First-principles data

At the r²SCAN+rVV10 with HSE06 band edges level, Se-site I in monoclinic gallium selenide (GaSe) (C2/m) (site 4i at 0.04 0 0.33, in the growth that favours it most) (remark: further charges may be stable) shows a formation energy with Fermi level in mid gap of 1.00 eV. At the HSE06 on a learned potential's paths level, interstitial Se (Se_i) diffusion in tetragonal ordered MgTe0.2Se0.8 (I-4m2) (path: the easiest) shows a migration barrier of 0.56 eV. At the r²SCAN+rVV10 level, I-Cu2MoS4 (I-42m) (at 300 K) shows a lattice thermal conductivity of 7.0 W/(m K), an isotopically pure lattice thermal conductivity of 7.1 W/(m K), a lattice thermal conductivity in 100 nm grains of 4.7 W/(m K), a lattice thermal diffusivity of 4.0 mm²/s, an isochoric heat capacity of 1.76 MJ/(m³ K) and a heat capacity weighted anharmonic linewidth percent of frequency of 1.4. At the HSE level, the In 3d5/2 core level of Ba4In2Te2S5 (P4/mbm) shows a binding energy from the valence band top of 441.15 eV. At the r²SCAN level, AgS2 (Cc) shows a hole mass (at 3° from a) of 0.84 m_e, a hole mass (along b) of 1.5 m_e and a hole mass (at 3° from the normal to the ab plane) of 3.0 m_e. According to HSE, Bi on Sb's site in kyawthuite (BiSbO4) (C2/c) has a transition level above valence band (0/-2) of 2.86 eV and a transition level below conduction band (0/-2) of 1.44 eV. At the r²SCAN level, trigonal ScAl20N19 (P3m1) shows a least plasma energy over polarisations of 0.00 eV, a ratio of the second-greatest to the greatest of the three principal plasma energies of 1, a share of sunlight that a flat surface absorbs of 74 %, a plasmonic quality −ε1/ε2 at 555 nm of 0.00 and a reflectance at 555 nm of 13 %. At the r²SCAN level, tetragonal YNi2Si2 (I4/mmm) shows a volume of 14.8 Å³ per atom. As measured, it has a volume of 14.97 Å³/atom (diffraction). According to r²SCAN+rVV10, orthorhombic RbTb2Ag3Te5 (Cmcm) has a nearest neighbours (Ag–Te) of 2.76 Å, a nearest neighbours (Tb–Te) of 3.07 Å and a nearest neighbours (Rb–Te) of 3.66 Å. According to r²SCAN, orthorhombic MgCuIn2 (Cmcm) (remark: metallic, and in good metals electrons carry most of the heat) has a bulk over shear modulus of 2.43, a longitudinal sound speed of 3.97 km/s, a transverse sound speed of 2.05 km/s, a mean sound speed of 2.29 km/s, a Debye temperature of 251 K and a minimum lattice thermal conductivity of 0.61 W/(m K). According to r²SCAN, cubic Ca12Cu6Al (Im-3) has a reflectance (450 nm) of 52 %, a reflectance (550 nm) of 68 %, a reflectance (633 nm) of 64 % and a reflectance (650 nm) of 63 %. At the r²SCAN+rVV10 level, cubic ordered In0.25Ga0.75Sb(100) surface (P-43m) shows a surface energy of 0.77 J/m².